DFT results

PBEsol+DMFT predicts that TiHfCN in R3m has an electronic specific heat coefficient Cel/T of 3.164 mJ/(mol K²). r2SCAN+rVV10 predicts that AlTe in C2/m has a vibrational entropy S_vib at T = 50 K of 12.0 J/(mol K), a vibrational entropy S_vib at T = 100 K of 28.2 J/(mol K), a vibrational entropy S_vib at T = 200 K of 53.4 J/(mol K), a vibrational entropy S_vib at T = 298 K of 71.0 J/(mol K), a vibrational entropy S_vib at T = 600 K of 104.2 J/(mol K) and a vibrational entropy S_vib at T = 1000 K of 129.2 J/(mol K). r2SCAN, harmonic, at constant volume predicts that Nb2Be2O7 in P-1 has an isochoric heat capacity at 298 K from r2SCAN harmonic lattice dynamics of 185 J/(mol K). PBEsol+DMFT gives V6TeSe in P3 an electronic specific heat coefficient Cel/T of 16.112 mJ/(mol K²). r2SCAN predicts that CaRh6GeAs3 in P-6m2 has a hull distance of 0.0 meV atom⁻¹, an E_coh per atom of 5.03 eV/atom, a DOS at EF of 0.44 per eV per atom, a bare electronic specific heat coefficient γ of 11.6 mJ/(mol K²) and a density ρ of 9.32 g cm⁻³. PBEsol+DMFT gives FeYC2 in Cc an electronic specific heat coefficient Cel/T of 9.596 mJ/(mol K²). r2SCAN gives Au2SbTe in R3m a hull distance of 76 meV atom⁻¹, an E_coh per atom of 2.94 eV/atom, a DOS at EF of 0.37 per eV per atom, a bare electronic specific heat coefficient γ of 3.52 mJ/(mol K²), a density ρ of 11.16 g cm⁻³ and a formation energy with SOC of -0.030 eV/atom. r2SCAN gives chantalite (CaAl2SiO8H4) a vibrational entropy S_vib at T = 50 K of 5 J/(mol K), a vibrational entropy S_vib at T = 100 K of 29 J/(mol K), a vibrational entropy S_vib at T = 200 K of 104 J/(mol K), a vibrational entropy S_vib at T = 298 K of 182 J/(mol K), a vibrational entropy S_vib at T = 600 K of 378 J/(mol K) and a vibrational entropy S_vib at T = 1000 K of 550 J/(mol K). r2SCAN predicts that CuPd6Co in Fm-3m has a hull distance of 30 meV atom⁻¹, an E_coh per atom of 4.17 eV/atom, a DOS at EF of 1.13 per eV per atom, a bare electronic specific heat coefficient γ of 21.36 mJ/(mol K²) and a density ρ of 11.12 g cm⁻³. Measurements on Mo (Im-3m) find a standard entropy of 6.83 cal/(mol K) (298 K, low-temperature calorimetry). Measurements on Mo (bcc, Im-3m) find a Grüneisen parameter of 1.57 (298 K, from expansion, compressibility and heat capacity) and a heat capacity of 24.9 J/(mol K) (293 K). Measurements on Mo (phase not stated) find a linear thermal expansion coefficient of 5.2 10⁻⁶/K (273 to 373 K, mean, from total elongation 0-100 °C). PBEsol gives Mo in Fddd a lowest Γ-point phonon frequency excluding acoustic modes (imaginary reported as negative) of 136.8 cm-1, a coefficient of linear expansion at 300 K averaged over the three principal axes of 5.449 ×10⁻⁶ K⁻¹, a Grüneisen constant γ at 300 K of 1.685, a heat capacity Cp at 300 K of 24.18 J/(mol K) and an entropy S at T = 298.15 K of 31.93 J/(mol K). r2SCAN gives In2Pd3Mg in P-3m1 a hull distance of 0.0 meV atom⁻¹, an E_coh per atom of 3.80 eV/atom, a DOS at EF of 0.33 per eV per atom, a bare electronic specific heat coefficient γ of 4.68 mJ/(mol K²) and a density ρ of 9.39 g cm⁻³. r2SCAN predicts that Ga3ZrSc2 in Cmmm has a hull distance of 129 meV atom⁻¹, an E_coh per atom of 4.28 eV/atom, a DOS at EF of 0.61 per eV per atom, a bare electronic specific heat coefficient γ of 8.64 mJ/(mol K²) and a density ρ of 5.77 g cm⁻³. r2SCAN predicts that Hg2Zn2OF6 in Fd-3m has a vibrational entropy S_vib at T = 50 K of 35 J/(mol K), a vibrational entropy S_vib at T = 100 K of 102 J/(mol K), a vibrational entropy S_vib at T = 200 K of 224 J/(mol K), a vibrational entropy S_vib at T = 298 K of 316 J/(mol K), a vibrational entropy S_vib at T = 600 K of 495 J/(mol K) and a vibrational entropy S_vib at T = 1000 K of 632 J/(mol K). r2SCAN gives V2TiSe4 in C2/m a vibrational entropy S_vib at T = 50 K of 18.2 J/(mol K), a vibrational entropy S_vib at T = 100 K of 70.0 J/(mol K), a vibrational entropy S_vib at T = 200 K of 162.4 J/(mol K), a vibrational entropy S_vib at T = 298 K of 225.4 J/(mol K), a vibrational entropy S_vib at T = 600 K of 343.7 J/(mol K) and a vibrational entropy S_vib at T = 1000 K of 431.9 J/(mol K). r2SCAN predicts that Hf2Co3Ni in R-3m has a hull distance of 39 meV atom⁻¹, an E_coh per atom of 5.58 eV/atom, a DOS at EF of 0.70 per eV per atom, a bare electronic specific heat coefficient γ of 9.84 mJ/(mol K²), a density ρ of 12.01 g cm⁻³ and a formation energy with SOC of -0.321 eV/atom. In experiments on VB2 (P6/mmm), the linear thermal expansion coefficient is 7.6 10⁻⁶/K (300 to 1300 K) and the linear thermal expansion coefficient is 4.7 10⁻⁶/K (in the basal plane, 300 K, high-temperature X-ray powder diffraction). In experiments on VB2 (hexagonal, P6/mmm), the heat capacity is 48.6 J/(mol K). r2SCAN gives VB2 in R-3m a lowest Γ-point phonon frequency excluding acoustic modes (imaginary reported as negative) of 389.0 cm-1, a coefficient of linear expansion at 300 K averaged over the three principal axes of 4.996 ×10⁻⁶ K⁻¹, a basal-plane linear expansion coefficient α⊥ at 300 K of 4.942 ×10⁻⁶ K⁻¹, an αc at 300 K of 5.102 ×10⁻⁶ K⁻¹, a Grüneisen constant γ at 300 K of 1.186 and a heat capacity Cp at 300 K of 49.29 J/(mol K).